compound, source, conventional cell volume
"CoO(OH) (heterogenite-2H, P63/mmc, 8 atoms per cell)", lab-measured, "61.9 Å³, or 7.74 Å³ per atom"
"MgTiO3 (geikielite, ilmenite type, R-3, hexagonal axes, 30 atoms per cell, 299 K, X-ray diffraction)", lab-measured, "307.4 Å³, or 10.25 Å³ per atom"
"Ba2MgH6 (P-3m1, Z = 1, 298 K, synchrotron powder XRD)", lab-measured, "128.5 Å³, or 14.28 Å³ per atom"
"PF5 (hexagonal, P63/mmc, Z = 2, frozen solid)", lab-measured, "165.5 Å³, or 13.79 Å³ per atom"
"GeO2 (alpha-quartz type, P3221, 9 atoms per cell, 300 K, diffraction)", lab-measured, "121.7 Å³, or 13.53 Å³ per atom"
"SiO2 (α-cristobalite, P41212, Z = 4)", lab-measured, "171.3 Å³, or 14.27 Å³ per atom"
"Ni2W3N (P4132, 24 atoms per cell, powder X-ray diffraction)", lab-measured, "295.8 Å³, or 12.33 Å³ per atom"
"Cu3Au (ordered, Pm-3m, Z = 1, chemically ordered, synchrotron powder XRD)", lab-measured, "52.91 Å³, or 13.23 Å³ per atom"
"Cs2ThCl6 (K2GeF6 type, P-3m1, Z = 1)", lab-measured, "300.6 Å³, or 33.40 Å³ per atom"
"CdSnO3 (R-3, hexagonal axes, Z = 6)", lab-measured, "385.2 Å³, or 12.84 Å³ per atom"
"MnAs (NiAs type, P63/mmc, 4 atoms per cell, X-ray diffraction)", lab-measured, "68.65 Å³, or 17.16 Å³ per atom"
"NdO (rocksalt, Fm-3m, 8 atoms per cell, 300 K, powder XRD)", lab-measured, "125.5 Å³, or 15.69 Å³ per atom"
"La4PdO7 (C2/m, Z = 2, diffraction)", lab-measured, "372.1 Å³, or 15.51 Å³ per atom"
"ScGaCu2 (Fm-3m, 16 atoms per cell, diffraction)", lab-measured, "233.5 Å³, or 14.59 Å³ per atom"
"Mn3WO6 (Ni3TeO6-type, R3, hexagonal axes, Z = 3, 290 K, hexagonal setting, combined synchrotron X-ray and neutron powder Rietveld refinement)", lab-measured, "345 Å³, or 11.50 Å³ per atom"
"BaMgTe2O7 (Ama2, Z = 4, 296 K, diffraction)", lab-measured, "617.9 Å³, or 14.04 Å³ per atom"
"NpAl2 (MgCu2 type, Fd-3m, 24 atoms per cell)", lab-measured, "468.9 Å³, or 19.54 Å³ per atom"
"HfO2 (cubic fluorite, Fm-3m, 12 atoms per cell)", lab-measured, "131.1 Å³, or 10.92 Å³ per atom"
"La5Bi3Br (P63/mcm, Z = 2, diffraction)", lab-measured, "558.5 Å³, or 31.03 Å³ per atom"
"KGdTe2 (R-3m, hexagonal axes, 12 atoms per cell, diffraction)", lab-measured, "427.9 Å³, or 35.66 Å³ per atom"
"ZrN (face-centred cubic, Fm-3m, 8 atoms per cell, powder, X-ray diffraction)", lab-measured, "95.44 Å³, or 11.93 Å³ per atom"
"CeSi2 (I41/amd, Z = 4, diffraction)", lab-measured, "239 Å³, or 19.92 Å³ per atom"
"MgF2 (rutile, tetragonal, P42/mnm, Z = 2, 300 K, synchrotron powder XRD)", lab-measured, "65.23 Å³, or 10.87 Å³ per atom"
"SrFe12O19 (magnetoplumbite, P63/mmc, 64 atoms per cell)", lab-measured, "684 Å³, or 10.69 Å³ per atom"
"PdAl (CsCl type, Pm-3m, Z = 1, phase stable above 1128 K)", lab-measured, "28.34 Å³, or 14.17 Å³ per atom"
"Ca(OH)2 (portlandite (CdI2 type), P-3m1, 5 atoms per cell, 299 K, X-ray diffraction)", lab-measured, "54.89 Å³, or 10.98 Å³ per atom"
"BH12C2I3N2 (P21/m, 40 atoms per cell, 93 K, diffraction)", lab-measured, "555.7 Å³, or 13.89 Å³ per atom"
"H10C3N2O2 (Pna21, Z = 4, 100 K, diffraction)", lab-measured, "597.3 Å³, or 8.78 Å³ per atom"
"C7H6BFO3 (P-1, Z = 2, 293 K, diffraction)", lab-measured, "368.8 Å³, or 10.24 Å³ per atom"
"MnS (halite type, Fm-3m, 8 atoms per cell)", lab-measured, "141.7 Å³, or 17.72 Å³ per atom"
"Li4P2O7 (P21/c, Z = 4, diffraction)", lab-measured, "570.1 Å³, or 10.96 Å³ per atom"
"Ca3Co2O6 (rhombohedral, R-3c, hexagonal axes, Z = 6, 35 K, hexagonal setting, powder neutron diffraction)", lab-measured, "740.3 Å³, or 11.22 Å³ per atom"